Simulation summary

GeNi2Sr in P63/mmc | r²SCAN+rVV10 | volume 18.8 Å³ per atom
CaGeLi2O4 in I-42m | DFT-r2SCAN | volume 10.8 Å³ per atom [expt.: volume = 10.89 Å³/atom (diffraction)]
Pb3Se2Sn3Te4 in C2/m | DFT-HSE06 | volume 31.8 Å³ per atom
As3B2Ga4Sb3 in P3m1, +0.5% biaxial strain in the (0001) plane | PBEsol+D3(BJ) | volume 22.0 Å³ per atom
Maddrell's salt (NaO3P) | DFT-r2SCAN | volume 12.6 Å³ per atom [expt.: NaO3P (Pnma): volume = 13.46 Å³/atom (diffraction)]
Zr3Ni12Ga in P4/mmm | DFT-r2SCAN | volume 12.4 Å³ per atom
FeHf4Zn in P4/mmm | DFT-PBEsol | volume 18.0 Å³ per atom
Hg4S5Zn in I-4m2, +1% uniaxial strain along [100] | Hartree-Fock | volume 26.6 Å³ per atom
KS in P-6m2 | DFT-r2SCAN | volume 30.7 Å³ per atom
Cl8NaPu2 in P-1 | r²SCAN+U | volume 28.9 Å³ per atom
Be2Mg2SeTe3 in R3m | DFT-HSE06 | volume 26.0 Å³ per atom
AuGa2La3 in P4/mmm, -2.25% biaxial strain in the (001) plane | r²SCAN+rVV10 | volume 26.0 Å³ per atom
AlCu2Sr2 in C2/c | DFT-r2SCAN | volume 24.9 Å³ per atom
AlLa3MnSe7 in P63 | r²SCAN+rVV10 | volume 25.6 Å³ per atom
MnO3Rb3 in P21/c | DFT-r2SCAN | volume 20.2 Å³ per atom
Ge2MnPtSr in I-4m2 | DFT-PBEsol | volume 19.0 Å³ per atom
TiTa7Fe4Ir6Sn8 in R3m | DFT-r2SCAN | volume 18.2 Å³ per atom
Mo4O16Pb3Sn in R3 | DFT-PBEsol | volume 16.2 Å³ per atom
C8H6Br4 in P-1 | r²SCAN+rVV10 | volume 14.3 Å³ per atom [expt.: volume = 14.70 Å³/atom (100 K, diffraction)]
InS6Y3 in Pnnm | DFT-r2SCAN | volume 21.4 Å³ per atom
GaNi4Zn3 in Pmma | DFT-r2SCAN | volume 11.7 Å³ per atom
GaRh4Sb3Sr2 in P-4m2 | DFT-r2SCAN | volume 21.2 Å³ per atom
In5Cl4F3 in C2/m | r²SCAN+rVV10 | volume 25.0 Å³ per atom
AlGaInO6Sc in R3 | DFT-r2SCAN | volume 10.3 Å³ per atom
C12H8Cl2N2 in P21/c | r²SCAN+rVV10 | volume 10.6 Å³ per atom [expt.: volume = 10.88 Å³/atom (100 K, diffraction)]
SrBiAsS6 in P312 | DFT-HSE06 | volume 25.6 Å³ per atom
BaSr2CaSe4 in Cmmm | PET-OMat-S+D3(BJ) (machine-learned potential) | volume 30.3 Å³ per atom
C2CaN2Se2 in C2/c | optPBE-vdW | volume 19.3 Å³ per atom
AgCs2CuF6 in I4/mmm | r²SCAN+U | volume 16.6 Å³ per atom
La12Cu5In in Immm | DFT-r2SCAN | volume 30.0 Å³ per atom
Pt2Sn2Zn3 in P63/mmc | r²SCAN+rVV10 | volume 17.9 Å³ per atom
Fe2Si in P-3m1, -0.8% uniaxial strain along [0001] | SevenNet-l3i5 (machine-learned potential) | volume 10.7 Å³ per atom